Simulation summary

crystal; symmetry; case; theory; remark; result; measured
Mg2GeSiO6; P21/c; -; r2SCAN meta-GGA; -; "lattice constant a 4.857 Å; lattice constant b 5.034 Å; lattice constant c 8.564 Å"; -
CaO2; C2/c; [010] axis strained uniaxially by +2%; r2SCAN meta-GGA; -; "lattice constant a 7.053 Å; lattice constant b 3.628 Å; lattice constant c 6.649 Å; density 3.214 g/cm³; mean distance to the nearest neighbour 1.790 Å; shortest distance from O to its first shell of neighbours 1.490 Å"; unstrained CaO2 (I4/mmm): density 3.23 g/cm³
LiO; C2/m; -; r2SCAN meta-GGA; -; "lattice constant a 5.629 Å; lattice constant b 3.475 Å; lattice constant c 3.885 Å; density 2.170 g/cm³; mean distance to the nearest neighbour 1.730 Å; β of the conventional cell 112.5 °"; LiO (P63/mmc): density 2.3 g/cm³
SiC; P-6m2; [11-20] axis strained uniaxially by +0.5%; r2SCAN+rVV10; -; "lattice constant a 3.079 Å; lattice constant c 6.825 Å; density 2.369 g/cm³; mean distance to the nearest neighbour 1.778 Å; shortest distance from C to its first shell of neighbours 1.778 Å; longest distance from C to its first shell of neighbours 1.782 Å"; unstrained SiC (hexagonal, P63mc): density 3.17 g/cm³ (single crystal, specific gravity)
L12 PdAu3; Pm-3m; -; SCAN; -; lattice constant a 4.038 Å; -
KAgF2; P63/mmc; (11-20)-plane biaxial strain: +3%; r2SCAN meta-GGA; -; "lattice constant a 3.567 Å; lattice constant c 12.59 Å; density 4.592 g/cm³; mean distance to the nearest neighbour 2.542 Å; shortest distance from F to its first shell of neighbours 2.522 Å; longest distance from F to its first shell of neighbours 3.013 Å"; -
D023 MnPd3; I4/mmm; (001)-plane biaxial strain: -1.5%; r2SCAN meta-GGA; -; "lattice constant a 3.859 Å; lattice constant c 15.94 Å; density 10.47 g/cm³; mean distance to the nearest neighbour 2.728 Å; shortest distance from Mn to its first shell of neighbours 2.729 Å; longest distance from Mn to its first shell of neighbours 2.789 Å"; unstrained MnPd3 (I4/mmm): a = 3.913, c = 15.496 Å (diffraction)
CuFeSb; R3m; Zn-for-Cu substitution (8-fold site), 1 out of 8; DFT (PBEsol); -; "lattice constant a 4.082 Å; lattice constant c 19.93 Å; mean distance from the doped site to its 8 nearest neighbours 2.742 Å; change in volume per atom 1.441 %"; -
Ga3NPSb; P3m1; -; DFT (PBEsol); -; "lattice constant a 3.756 Å; lattice constant c 9.605 Å; density 5.320 g/cm³; mean distance to the nearest neighbour 2.212 Å"; -
Sn3Pb2Si3; Amm2; at 3 GPa; r2SCAN meta-GGA; -; "lattice constant a 4.313 Å; lattice constant b 8.602 Å; lattice constant c 12.42 Å; density 6.163 g/cm³; mean distance to the nearest neighbour 2.552 Å; shortest distance from Sn to its first shell of neighbours 2.595 Å"; -
Ti3Co2Cu; P4/mmm; (001)-plane biaxial strain: +3%; r2SCAN meta-GGA; doubtful; "lattice constant a 3.105 Å; lattice constant c 8.774 Å; density 6.380 g/cm³; mean distance to the nearest neighbour 2.626 Å; shortest distance from Co to its first shell of neighbours 2.614 Å; longest distance from Co to its first shell of neighbours 2.645 Å"; -
wurtz-kesterite Li2CoSnS4; -; Fe-for-Co substitution, 1 out of 4; HSE06 hybrid DFT; -; "lattice constant a 6.392 Å; lattice constant b 6.760 Å; lattice constant c 10.21 Å; mean distance from the doped site to its 4 nearest neighbours 2.365 Å; change in volume per atom 0.375 %"; -
2H-TaSe2; P63/mmc; Ge substituting for Ta, 1 in 8; r2SCAN+D3(BJ); -; "lattice constant a 3.480 Å; lattice constant c 12.96 Å; mean distance from the doped site to its 6 nearest neighbours 2.671 Å; change in volume per atom 1.732 %"; -
RbGeFBr2; P21/m; In-for-Ge substitution, 1 out of 6; HSE06 hybrid DFT; -; "lattice constant a 5.752 Å; lattice constant b 8.161 Å; lattice constant c 8.189 Å; mean distance from the doped site to its nearest neighbour 2.026 Å; change in volume per atom 0.336 %"; -
Ta5W; P-1; -; DFT (PBEsol); -; "lattice constant a 3.236 Å; lattice constant b 5.415 Å; lattice constant c 6.532 Å; density 17.44 g/cm³; mean distance to the nearest neighbour 2.786 Å; mean distance from W to its 8 nearest neighbours 2.783 Å"; -